First-principles data

At the r²SCAN + spin-orbit coupling level, AgCdCuSiTe₄ (space group No. 82) (remark: The undoped crystal's own electrons and holes change the coefficient by 10 μV/K or more up to 10¹⁸ per cm³ at 600 K and up to 10¹⁹ at 900 K, and the second set's often at heavier doping and lower temperature too. Those values, of which some even have their sign reversed, hang on the gap, and on giving electrons and holes the same relaxation time. r2SCAN usually makes a gap too narrow. HSE06 gives these bands a gap of 0.96 eV) shows an a-axis Seebeck coefficient α_a (undoped, T = 300 K) of -574 uV/K, an a-axis Seebeck coefficient α_a (undoped, T = 600 K) of -294 uV/K, an a-axis Seebeck coefficient α_a (undoped, T = 900 K) of -204 uV/K, a Seebeck coefficient along c at zero doping and T = 300 K of -528 uV/K, a Seebeck coefficient along c at zero doping and T = 600 K of -219 uV/K and a Seebeck coefficient along c at zero doping and T = 900 K of -121 uV/K.
According to DFT (r2SCAN), AsC₂Hf₄Si (space group No. 187) has an electron occupation of the 5d subshell per hafnium atom of 3.0, an electron occupation of the 3p subshell per silicon atom of 2.8, an E_F-referenced center of mass of the occupied Si 3p partial DOS of -2.84 eV, an electron occupation of the 2p subshell per carbon atom of 3.3, an E_F-referenced center of mass of the occupied C 2p partial DOS of -3.56 eV and an electron occupation of the 4s subshell per arsenic atom of 1.5.
According to SCAN, zircon-type LuO₄P (space group No. 141) has a mean atomic volume of 11.4 Å^3/atom. Experiment gives it a volume of 11.40 Å³/atom (diffraction).
According to r²SCAN+rVV10, Pm2TbIn3Se6 (space group C2/m) (remark: 4f levels left out) has a ΔE_hull of 64 meV atom⁻¹ and a D_calc of 6.06 g/cm3.
According to DFT (r2SCAN), Ni₂PtZn (space group No. 119) has a real dielectric function ε_1(633 nm) of -11 and an imaginary part of the dielectric function at 633 nm of 28.
According to DFT (PBEsol), P₂Se₆Sn₂ (space group No. 14) has a formation energy of -0.25 eV atom⁻¹.
According to vdW-DF, AlNaNi₂Se₄ (space group No. 121) has a formation energy of -0.52 eV atom⁻¹.
According to r²SCAN+rVV10, Ba₃BiN (space group No. 194) (at T = 300 K) has an ω at 50% κ_ph accumulation of 38 cm-1 and an ω at 90% κ_ph accumulation of 245 cm-1.
According to DFT (r2SCAN), Ni₅Te₄ (space group No. 87) has a single-crystal elastic constant C11 of 89.4 GPa, a single-crystal elastic constant C12 of 66.1 GPa, a single-crystal elastic constant C13 of 50.3 GPa, a single-crystal elastic constant C33 of 148 GPa, a single-crystal elastic constant C44 of 26.6 GPa and a single-crystal elastic constant C66 of 27.1 GPa.
At the DFT (r2SCAN) level, Sr2MgAu4Sn3 (space group P-4m2) shows a mean atomic volume of 24.6 Å^3/atom.
According to DFT (r2SCAN), Cu₂Se₂SiTe₂Zn (space group No. 5) has a single-crystal elastic constant C44 of 39.5 GPa, a single-crystal elastic constant C55 of 27.3 GPa, a single-crystal elastic constant C66 of 40.5 GPa, a single-crystal elastic constant C15 of -11.3 GPa, a single-crystal elastic constant C25 of 1.0 GPa and a single-crystal elastic constant C35 of 10.5 GPa.
At the r²SCAN with HSE06 band edges level, S on In's site in Bi3In5S12 (space group C2/m) (site 2a at 0 0 0) shows a (0/1+) charge transition level above the VBM of 0.75 eV, a donor ionization energy (0/1+) of 1.34 eV, an acceptor ionization energy (1-/0) of 0.79 eV and a (1-/0) charge transition level below the CBM of 1.31 eV.
At the DFT (r2SCAN) level, Pd₃Sb₂Sn (space group No. 11) shows an absorptive part of the interband relative permittivity at 0.5 eV of 100, an absorptive part of the interband relative permittivity at 0.75 eV of 49, an absorptive part of the interband relative permittivity at 1 eV of 35, an absorptive part of the interband relative permittivity at 1.25 eV of 30, an absorptive part of the interband relative permittivity at 1.5 eV of 25 and an absorptive part of the interband relative permittivity at 2 eV of 18.
At the r²SCAN+rVV10 level, Ca₂Se₃Sn (space group No. 164) shows a bulk elastic modulus of 54 GPa.
At the r²SCAN+rVV10 level, Pm-3m Sr3BiN(110) on P21/m ZrSe3(001) shows an ideal work of separation (W_sep) of 0.838 J/m2, a shortest nearest-neighbor distance across the interface of 3.09 Å and an interfacial dipole energy of -3.02 eV.
At the DFT (r2SCAN) level, Ge₂O₆Ti (space group No. 136) shows a D_calc of 5.50 g/cm3, an energy above the convex hull of competing phases of 34 meV atom⁻¹ and an E_coh per atom of 5.56 eV atom⁻¹.
According to r²SCAN+U, Li₂O₄ScTi (space group No. 44) has a Bader partial charge averaged over Li sites of 0.90 e, a Bader partial charge averaged over Sc sites of 2.04 e, a Bader partial charge averaged over Ti sites of 2.03 e and a Bader partial charge averaged over O sites of -1.47 e.
According to DFT (r2SCAN), Ag₂BaGeS₃Te (space group No. 1) has a powder SHG coefficient of 22.0 pm/V, a maximum second-order NLO coefficient d for co-polarized fundamental and SH waves of 38.7 pm/V and a Miller's ratio of 0.112 pm/V.
At the r²SCAN+rVV10 level, CePbRb₂S₄ (space group No. 10) shows a formation energy of -1.54 eV atom⁻¹.
According to rMS-RPBEl, GaSn (space group P-6m2) (remark: doubtful) has a mean Fermi velocity ⟨v_F⟩ of 13.17 10⁵ m/s.
According to DFT (r2SCAN), Co₆VW (space group No. 187) has a magnetic ordering temperature in the mean-field approximation of 507 K and a paramagnetic Curie temperature θ_p of -615 K.
At the a learned potential level, amorphous lanthanum silicon tantalum oxynitride (La₀.₄₆Si₀.₃₉Ta₀.₁₅O₀.₉₄₂N₀.₆₀₂) shows a mass density ρ_m of 5.567 g/cm3, a total atom concentration of 67.954 atoms/nm³ and an average cation CN of 5.658.
According to r²SCAN+rVV10, a RuB₂ (100) (Pmmn)/CuNbO₃ (021) (C2/m) junction (remark: this method failed a lab check: work of separation) has an ideal work of separation (W_sep) of 1.64 J/m2.
At the DFT (PBEsol) level, C₄TaV₂W (space group No. 160) (remark: without LO-TO splitting) shows an ω_max(Γ) of 712 cm-1.
At the DFT (r2SCAN) level, AlBCsHO₉P₂ (space group No. 14) shows an energy separation ΔE to the next valence band of 0.00 eV.
According to r²SCAN+rVV10 shifted to the HSE06 gap, HoRbSe₄Si (space group No. 11) has a long-wavelength limit of the optical refractive index n_∞ of 2.31, an ε_∞ of 5.34, a refractive index at a wavelength of 589 nm of 2.43, a Δn (long-wavelength limit) of 0.105, an optical birefringence at 589 nm of 0.135 and an Abbe number of 14.
At the DFT (PBEsol) level, Al₅As₅GaP (space group No. 156) ((0001) biaxial strain, ε = -2.4%) (remark: without LO-TO splitting) shows an ω_max(Γ) of 445 cm-1.
According to DFT (r2SCAN), AsNaNpO₆ (space group No. 2) has an electron effective mass along a direction 11° from [011] of 2.8 mₑ, an electron effective mass along a direction 23° from [1−11] of 4.7 mₑ and a conduction-band effective mass 17° off the bc-plane normal of 9.9 mₑ.
According to DFT (r2SCAN), monoclinic HfO2 (space group P21/c) (+4.5% shear strain between [010] and [001]) has an effective mass of electrons of 1.42 mₑ.
According to hybrid DFT (HSE06), n-type conduction in BaCuErS₃ (space group No. 63) has a (PF/τ)_max (300 K) of 3.5 ×10¹⁰ W/(m K² s), a (PF/τ)_max (600 K) of 9.8 ×10¹⁰ W/(m K² s) and a (PF/τ)_max (900 K) of 18 ×10¹⁰ W/(m K² s).
According to DFT (r2SCAN), InSb₂Zr₅ (space group No. 140) has a real dielectric function ε_1(633 nm) of -0.18 and an imaginary part of the dielectric function at 633 nm of 16.
According to DFT (r2SCAN), Al₄F₉K₃O₈P₂ (space group No. 11) has a nearest-neighbour P–O distance of 1.53 Å, a nearest-neighbour Al–F distance of 1.77 Å and a nearest-neighbour K–F distance of 2.65 Å.